Simulation summary

Task: estimate the PBEsol+DMFT result for Re2VSe5Te [Cm].
Answer: electronic specific-heat coefficient γ 13.329 mJ/(mol K²)

Q: What does PBEsol+DMFT give for MnGaSi [I4/mmm]?
A: The electronic specific-heat coefficient γ is 6.087 mJ/(mol K²).

Q: What does PBEsol+DMFT give for Hf2MnIr [Fm-3m]?
A: The electronic specific-heat coefficient γ is 2.148 mJ/(mol K²).

Q: What does PBEsol+DMFT give for Hf2AgNi [Amm2]?
A: The electronic specific-heat coefficient γ is 12.644 mJ/(mol K²).

Task: estimate the PBEsol+DMFT result for TiV2SnS8 [P2/m].
Answer: electronic specific-heat coefficient γ 50.47 mJ/(mol K²)

Q: What does PBEsol+DMFT give for Fe4IrGa5 [P4/mmm] (at the lattice parameters of Fe4IrAl5)?
A: The electronic specific-heat coefficient γ is 50.41 mJ/(mol K²).

Task: estimate the PBEsol+DMFT result for TiCoSi [Pnma] (at 8 GPa).
Answer: electronic specific-heat coefficient γ 7.137 mJ/(mol K²)

Task: estimate the PBEsol+DMFT result for a (100) slab of Y2Ni2Ga [Immm] (4.1 Å thin film).
Answer: electronic specific-heat coefficient γ 21.140 mJ/(mol K²)

In the lab, unstrained Ni (fcc, Fm-3m) shows a Sommerfeld coefficient of 7.28 mJ/(mol K²) (specific heat).
Task: estimate the PBEsol+DMFT result for Ni [Fm-3m] (+0.5% biaxial strain in the (110) plane).
Answer: electronic specific-heat coefficient γ 22.15 mJ/(mol K²)

Q: What does PBEsol+DMFT give for MnIr2Al3 [P4/mmm]?
A: The electronic specific-heat coefficient γ is 41.040 mJ/(mol K²).

Q: What does PBEsol+DMFT give for FeAl2B2 [P4/mbm]?
A: The electronic specific-heat coefficient γ is 6.280 mJ/(mol K²).

Q: What does PBEsol+DMFT give for CoPt4 [I4/mmm] (+1.6% biaxial strain in the (001) plane, other dimensions held)?
A: The electronic specific-heat coefficient γ is 64.30 mJ/(mol K²).

Task: estimate the PBEsol+DMFT result for CrIrCo2 [Cmcm].
Answer: electronic specific-heat coefficient γ 17.504 mJ/(mol K²)

Task: estimate the PBEsol+DMFT result for TiCo3Al2 [P4/mmm].
Answer: electronic specific-heat coefficient γ 18.000 mJ/(mol K²)

Task: estimate the PBEsol+DMFT result for Z-phase TaCrN.
Answer: electronic specific-heat coefficient γ 2.907 mJ/(mol K²)

Task: estimate the PBEsol+DMFT result for Ti2WAl [P4/mmm].
Answer: electronic specific-heat coefficient γ 6.004 mJ/(mol K²)

Experimentally, Ni3In (P63/mmc) has a Sommerfeld coefficient of 51.6 mJ/(mol K²) (with the phonons' share taken from Ni₃Sn, at a low temperature, from the heat capacity, on a sintered polycrystal).
Q: What does PBEsol+DMFT give for hexagonal Ni3In (-1.6% uniaxial strain parallel to [1-100])?
A: The electronic specific-heat coefficient γ is 26.076 mJ/(mol K²).

Task: estimate the PBEsol+DMFT result for Rh2Co8Ni [C2/m].
Answer: electronic specific-heat coefficient γ 175.8 mJ/(mol K²)

Q: What does PBEsol+DMFT give for Ni7Ge [P-6m2]?
A: The electronic specific-heat coefficient γ is 91.76 mJ/(mol K²).

Task: estimate the PBEsol+DMFT result for TaW3Co8 [P-4m2].
Answer: electronic specific-heat coefficient γ 72.34 mJ/(mol K²)

Q: What does PBEsol+DMFT give for CaTiH5 [Imma]?
A: The electronic specific-heat coefficient γ is 10.577 mJ/(mol K²).

Q: What does PBEsol+DMFT give for FeCo3 [R-3m]?
A: The electronic specific-heat coefficient γ is 45.08 mJ/(mol K²).

Q: What does PBEsol+DMFT give for YTi2N3 [P-3m1]?
A: The electronic specific-heat coefficient γ is 6.312 mJ/(mol K²).

Q: What does PBEsol+DMFT give for Zn3CoN [P4/mmm] (+2% uniaxial strain parallel to [001])?
A: The electronic specific-heat coefficient γ is 11.445 mJ/(mol K²).

Task: estimate the PBEsol+DMFT result for TiWV2Ge2 [P4mm].
Answer: electronic specific-heat coefficient γ 8.814 mJ/(mol K²)

Task: estimate the PBEsol+DMFT result for IrRh2 [I4_1/amd].
Answer: electronic specific-heat coefficient γ 9.291 mJ/(mol K²)

Q: What does PBEsol+DMFT give for a (001) slab of MnSi2 [I4/mmm] (11.0 Å thin film)?
A: The electronic specific-heat coefficient γ is 16.563 mJ/(mol K²).

Task: estimate the PBEsol+DMFT result for MoRh [P4/mmm].
Answer: electronic specific-heat coefficient γ 2.780 mJ/(mol K²)

Q: What does PBEsol+DMFT give for CoIrAgAl3 [I4/mmm]?
A: The electronic specific-heat coefficient γ is 8.172 mJ/(mol K²).

Task: estimate the PBEsol+DMFT result for Sc3Ni2Al [P4/mmm].
Answer: electronic specific-heat coefficient γ 10.620 mJ/(mol K²)

Q: What does PBEsol+DMFT give for HfNbSe4 [P2/m]?
A: The electronic specific-heat coefficient γ is 6.924 mJ/(mol K²).

Task: estimate the PBEsol+DMFT result for TiNb2N3 [Cm].
Answer: electronic specific-heat coefficient γ 10.146 mJ/(mol K²)